First-principles data

Li5WBr8 (Cmmm)
functional: HSE06
maximum absolute local magnetic moment on W (atomic-sphere integration): 2.05 μ_B

MgNb4S8 (P63/mmc)
functional: HSE06
maximum absolute local magnetic moment on Nb (atomic-sphere integration): 0.16 μ_B

RbRuO4 (I41/a)
functional: HSE06
maximum absolute local magnetic moment on Ru (atomic-sphere integration): 0.38 μ_B

Ba4Y2Fe2O11 (Pmc21)
functional: HSE06
maximum absolute local magnetic moment on Fe (atomic-sphere integration): 3.23 μ_B
maximum absolute local magnetic moment on O (atomic-sphere integration): 0.18 μ_B

Rb3Cd2FeCl9 (C2/m)
functional: HSE06
maximum absolute local magnetic moment on Fe (atomic-sphere integration): 3.60 μ_B

Ni4GeVO8 (I-4m2)
functional: HSE06
maximum absolute local magnetic moment on Ni (atomic-sphere integration): 1.70 μ_B
maximum absolute local magnetic moment on V (atomic-sphere integration): 0.74 μ_B
maximum absolute local magnetic moment on O (atomic-sphere integration): 0.10 μ_B

C4H6NiO6 (P21/c)
functional: HSE06
maximum absolute local magnetic moment on Ni (atomic-sphere integration): 1.72 μ_B

Ba2MnUO6 (Fm-3m)
functional: HSE06
maximum absolute local magnetic moment on Mn (atomic-sphere integration): 4.19 μ_B
maximum absolute local magnetic moment on U (atomic-sphere integration): 0.18 μ_B

C12H12ClCuN5O6 (P-1)
functional: HSE06
maximum absolute local magnetic moment on Cu (atomic-sphere integration): 0.73 μ_B

CeCu3Cl8 (C2/m)
functional: HSE06
maximum absolute local magnetic moment on Ce (atomic-sphere integration): 0.97 μ_B
maximum absolute local magnetic moment on Cu (atomic-sphere integration): 0.49 μ_B

VP5O15 (P21/m)
functional: HSE06
maximum absolute local magnetic moment on V (atomic-sphere integration): 0.79 μ_B
maximum absolute local magnetic moment on O (atomic-sphere integration): 0.38 μ_B

Cs2NbBr4F2 (C2/m)
functional: HSE06
maximum absolute local magnetic moment on Nb (atomic-sphere integration): 0.42 μ_B

cobalt aluminum oxide spinel
functional: HSE06
maximum absolute local magnetic moment on Co (atomic-sphere integration): 2.51 μ_B
experiment: ordered moment 2.4 μB (spinel, powder, for Co, 1.6 K, zero-field 59Co NMR with measured hyperfine coupling)

FeRuO4 (P21/c)
functional: HSE06
maximum absolute local magnetic moment on Fe (atomic-sphere integration): 3.99 μ_B
maximum absolute local magnetic moment on Ru (atomic-sphere integration): 1.51 μ_B
maximum absolute local magnetic moment on O (atomic-sphere integration): 0.18 μ_B

Rb2VTeSe2 (C2/m)
functional: HSE06
maximum absolute local magnetic moment on V (atomic-sphere integration): 0.81 μ_B

Nd4Ni3O8 (I4/mmm)
functional: HSE06
remark: 4f moments left out
maximum absolute local magnetic moment on Ni (atomic-sphere integration): 1.43 μ_B

K2(O2)Cl2 (P-3m1)
functional: HSE06
maximum absolute local magnetic moment on O (atomic-sphere integration): 0.57 μ_B

Cu2CoTeO6 (C2/c)
functional: HSE06
maximum absolute local magnetic moment on Co (atomic-sphere integration): 2.56 μ_B
maximum absolute local magnetic moment on Cu (atomic-sphere integration): 0.75 μ_B

RbK2UCl6 (R3)
functional: HSE06
maximum absolute local magnetic moment on U (atomic-sphere integration): 2.73 μ_B

Li2MnWO6 (R3)
functional: HSE06
maximum absolute local magnetic moment on Mn (atomic-sphere integration): 2.55 μ_B

Li2AgF6 (P42/mnm)
functional: HSE06
maximum absolute local magnetic moment on Ag (atomic-sphere integration): 0.40 μ_B
maximum absolute local magnetic moment on F (atomic-sphere integration): 0.21 μ_B

C9H12Cl2CuN4 (P-1)
functional: HSE06
maximum absolute local magnetic moment on Cu (atomic-sphere integration): 0.68 μ_B

Na2CoU2(C2O4)6·4H2O (P-1)
functional: HSE06
maximum absolute local magnetic moment on Co (atomic-sphere integration): 2.66 μ_B
maximum absolute local magnetic moment on U (atomic-sphere integration): 1.75 μ_B

SrAg3Ti4O12 (Im-3)
functional: HSE06
maximum absolute local magnetic moment on Ag (atomic-sphere integration): 0.50 μ_B
maximum absolute local magnetic moment on O (atomic-sphere integration): 0.11 μ_B

ZnMoF6 (C2/m)
functional: HSE06
maximum absolute local magnetic moment on Mo (atomic-sphere integration): 1.10 μ_B

AgCuNi2F8 (Cmmm)
functional: HSE06
maximum absolute local magnetic moment on Ni (atomic-sphere integration): 1.74 μ_B
maximum absolute local magnetic moment on Cu (atomic-sphere integration): 0.84 μ_B
maximum absolute local magnetic moment on Ag (atomic-sphere integration): 0.62 μ_B

MnNpTiO6 (P-31c)
functional: HSE06
maximum absolute local magnetic moment on Mn (atomic-sphere integration): 4.32 μ_B
maximum absolute local magnetic moment on Np (atomic-sphere integration): 1.13 μ_B

BaAu2SbSe4 (I222)
functional: HSE06
maximum absolute local magnetic moment on Se (atomic-sphere integration): 0.12 μ_B

EuFeP2O7 (P-1)
functional: HSE06
maximum absolute local magnetic moment on Eu (atomic-sphere integration): 6.77 μ_B
maximum absolute local magnetic moment on Fe (atomic-sphere integration): 3.44 μ_B

LiInWF6 (C2/c)
functional: HSE06
maximum absolute local magnetic moment on W (atomic-sphere integration): 0.92 μ_B

K4Ba3PaO8 (C2/m)
functional: HSE06
maximum absolute local magnetic moment on O (atomic-sphere integration): 0.47 μ_B

Mn5(AsO4)3Cl (P63/m)
functional: HSE06
maximum absolute local magnetic moment on Mn (atomic-sphere integration): 4.31 μ_B